Task: estimate the r2SCAN+rVV10 result for BIr3Sr (space group No. 221).
Answer: average volume per atom 15 Å³ per atom

Task: estimate the GGA-PBEsol result for rock salt BrK.
Answer: Poisson's ratio ν_H in the Hill approximation 0.276, longitudinal sound speed in the polycrystalline material 3.067 km/s, polycrystalline shear wave velocity 1.705 km/s and elastic-constant Debye temperature T_D 172.4 K
In the lab, it shows a Poisson's ratio of 0.282 (isotropic average of measured elastic constants), a longitudinal speed of sound of 3.075 km/s (isotropic speed), a transverse speed of sound of 1.696 km/s (rock salt, single crystal, 300 K, Hill average of single-crystal constants, ultrasonic pulse) and a Debye temperature of 177 K (representative value).

Task: estimate the r²SCAN result for BHfIrOs2 (space group No. 123).
Answer: formation energy -0.5 eV atom⁻¹

Task: estimate the HSE result for Al2In2O7Sb2 (space group No. 164).
Answer: average volume per atom 18 Å³ per atom